Ga7N5P2 [I-4m2] (+1% uniaxial strain along [001]) was studied in r2SCAN, where its volume per atom equals 13.7 A^3/atom.

LaRhPdSbAs [P4/nmm, no. 129] was studied in r2SCAN, where its volume per atom equals 20.7 A^3/atom.

Within r2SCAN, InGaSSe2 [Cc, no. 9] ((010) biaxial strain, ε = -1%) is found to have a volume per atom of 26.1 A^3/atom.

PdInF5 [P21/c, no. 14] was studied in r2SCAN, where its volume per atom equals 14.0 A^3/atom.

NaLiRuCl6 [P-31c, no. 163] was studied in r2SCAN, where its volume per atom equals 23.0 A^3/atom.

LaIrAl [Pnma, no. 62] was studied in r2SCAN, where its volume per atom equals 20.9 A^3/atom.

Ta6W5Nb [Immm, no. 71] was studied in r2SCAN, where its volume per atom equals 17.0 A^3/atom.

AgTh2(PO4)3 [Cc, no. 9] was studied in r2SCAN, where its volume per atom equals 13.3 A^3/atom.

Within r2SCAN, La3Ag2Zn2Si4 [Immm, no. 71] is found to have a volume per atom of 21.2 A^3/atom.

A substitutionally disordered alloy of Ti2Al0.25Ga0.75C [P63/mmc, no. 194] was studied in r2SCAN, where its volume per atom equals 13.7 A^3/atom.

Within r2SCAN, C36 Laves phase TiCo2 is found to have a volume per atom of 12.4 A^3/atom. In the lab, TiCo2 (Fd-3m) shows a volume of 12.55 Å³/atom (diffraction).

Within r2SCAN, DyPdSb [P63mc] is found to have a volume per atom of 22.4 A^3/atom.

Within r2SCAN, RbGeH2 [C2, no. 5] is found to have a volume per atom of 24.8 A^3/atom.

MgRuAl [I4mm, no. 107] was studied in r2SCAN, where its volume per atom equals 15.4 A^3/atom.

SnSi3Ge4 [P3m1, no. 156] (at 1.5 gigapascals) was studied in PBEsol, where its volume per atom equals 22.5 A^3/atom.

Within r²SCAN+U+rVV10, RbTlCuCl4 [P21/m] is found to have a volume per atom of 28.3 A^3/atom.